DFT results

BaRu2O6 (P-31m); r2SCAN; K0 100 GPa
Nb3InC (Cmcm); r2SCAN; K0 163 GPa
tetragonal RhRuZr2 (P4/mmm); r2SCAN; K0 182 GPa
monoclinic Ga2Ca2GeO7 (P21); r²SCAN+rVV10; K0 98 GPa
hexagonal neodymium(III) perchlorate (Nd(ClO4)3) (P63/m); r2SCAN; K0 30 GPa
tetragonal Pd4Ru (I4/m); r2SCAN; K0 182 GPa
rhombohedral InHgPSe (R3m); PBEsol; K0 59 GPa
monoclinic barium pernitride (BaN2) (C2/c); r2SCAN; K0 56 GPa
cubic CuPtTiMg (F-43m); r2SCAN; K0 144 GPa
monoclinic erbium(III) chloride (ErCl3) (C2/m); r²SCAN+rVV10; K0 14 GPa
hexagonal AgYAs (P63/mmc); PET-OMAD-S (machine-learned potential); K0 84 GPa
tetragonal NaRaSF (P4/nmm); PET-MAD-S 1.6 (machine-learned potential); K0 42 GPa
NdZnPO (R-3m); r2SCAN; K0 104 GPa
rhombohedral Zn2Ag4MgLa (R-3m); r2SCAN; K0 72 GPa
orthorhombic Ca2BiO6As (Cmc21); r2SCAN; K0 71 GPa
Mg7Si4O14(OH)2 (C2); rVV10; K0 136 GPa [experiment: Mg1.75SiH0.5O4 (alloy, hydrous wadsleyite, Imma): bulk modulus = 153 GPa (single crystal, 298 K, K0' fixed at 4, X-ray diffraction)]
tetragonal Ga6PdY (P4/mmm); r2SCAN; K0 89 GPa
orthorhombic RuPaY2 (Pnma); r2SCAN; K0 60 GPa
tetragonal ZnCa4 (I4/mmm); r2SCAN; K0 22 GPa
rhombohedral HfBa4O6 (R-3c); r2SCAN; K0 84 GPa
rhombohedral TaSeS (R3m); r²SCAN+rVV10; K0 51 GPa
cubic Mn3Ge (Pm-3n); HSE06 (remark: doubtful); K0 67 GPa [experiment: Mn3Ge (hexagonal, P63/mmc): bulk modulus = 66 GPa (resonant ultrasound spectroscopy)]
monoclinic titanium(III) chloride (TiCl3) (C2/c); r²SCAN+U+rVV10; K0 18 GPa
hexagonal La10Ge3Sb3 (P-62m); r2SCAN; K0 52 GPa